Computed values

## Li3CoMn2O6 [C2, #5]
r²SCAN+U results
Weiss temperature: 37 K

## Nb6Fe7 [R-3m, #166], at a pressure of 8 GPa
GGA-PBEsol results
calculated bandgap energy: 0.0 eV

## Y10In3As3 [P-62m, #189]
r²SCAN results
Y 4d partial density of states at the Fermi level per eV per Y atom: 0.45
In 5s partial density of states at the Fermi level per eV per In atom: 0.008
In 5p partial density of states at the Fermi level per eV per In atom: 0.19
As 4s partial density of states at the Fermi level per eV per As atom: 0.005
As 4p partial density of states at the Fermi level per eV per As atom: 0.040

## calcite calcium carbonate
r²SCAN results
Frohlich constant for electrons: 6.37
valence-band Fröhlich constant: 8.86
average energy of the polar longitudinal-optic modes: 50 meV

## D019 YAl3 [P63/mmc]
HSEsol results
formation enthalpy: -0.5 eV atom⁻¹
experiment: formation enthalpy = -0.4809 eV/atom (Calvet calorimetry)

## YGa6AlN8 [P-42m]
PET-OMAD-S (machine-learned potential) results
elastic stiffness coefficient c44: 87.45 GPa
Voigt-Reuss-Hill Poisson ratio ν_VRH: 0.315
longitudinal sound velocity v_l (polycrystalline): 6.858 km s⁻¹
shear sound speed (polycrystalline): 3.562 km s⁻¹
Θ_D (elastic): 518.8 K

## MgZn5Se4Te2 [P31m], (10-10) surface, 18.5 Å film
r²SCAN results
surface ionization potential (IP): 5.8 eV

## YAgGa [C2/m, #12]
r²SCAN results
unscreened intraband plasma energy: 3.98 eV
unscreened plasma energy (minimum over polarisation directions): 3.30 eV
position of the lowest plasmon resonance: 12.82 eV
plasmonic quality factor −ε_1/ε_2 at 633 nm: 0.32
opaque-surface solar absorptance α_sol: 43 %
luminous transmittance T_lum for a 10 nm thin film: 36 %

## monoclinic perovskite bismuth manganite [C2/c, #15]
HSE results
calculated min. direct gap: 1.71 eV
experiment: band gap = 0.9 eV (monoclinic distorted perovskite, powder, soft X-ray emission and absorption)

## C14H14N4O6 [P-1, #2], uniaxial strain ε = +2.4% along [010]
r²SCAN+D3(BJ) results
cell volume per atom: 9 Å^3/atom
experiment: unstrained C14H14N4O6 (P-1): volume = 8.87 Å³/atom (100 K, diffraction)

## EuI2 (europium(II) iodide) [Pnma, #62]
r²SCAN+rVV10 shifted to the HSE06 gap results
direct absorption edge (α = 1 μm⁻¹): 3.40 eV
calculated absorption onset relative to the band gap: 0.14 eV
direct absorption edge (α = 10 μm⁻¹): 3.55 eV
α at 589 nm (direct transitions only): 0.00 per μm
photovoltaic efficiency limit of a 0.5 μm film from direct optical transitions: 1.8 %

## CdHg2ZnS4 [Cm, #8], [100] axis strained by -1.5%, remaining dimensions unchanged
GGA-PBEsol results
frequency of the lowest Γ-point optical mode (negative values denote imaginary frequencies): 21.45 cm⁻¹

## TaMoN2 [P2, #3]
r²SCAN results
calculated bandgap energy: 0.0 eV

## ordered AlSb0.5P0.5(110) surface [I-42d, #122]
r²SCAN+rVV10 results
surface electron affinity at the semilocal level: 4.00 eV
VBM depth below vacuum (semi-local functional): 5.41 eV

## CaY3Zn2 [P4/mmm, #123]
r²SCAN results
400–700 nm absorption cross section per volume of a sphere in water in the small-particle limit: 26 μm²/μm³
700–1350 nm absorption cross section per volume of a sphere in water in the small-particle limit: 6.0 μm²/μm³

## Ag2GeSe2S [Cmc21, #36]
r²SCAN + spin-orbit coupling results
valence-band spin splitting: 12 meV
valence-band spin-splitting coefficient α: 0.09 eV Å
spin-orbit-induced spin splitting in the conduction band: 3 meV
SOC-induced spin-splitting parameter α (conduction band): 0.27 eV Å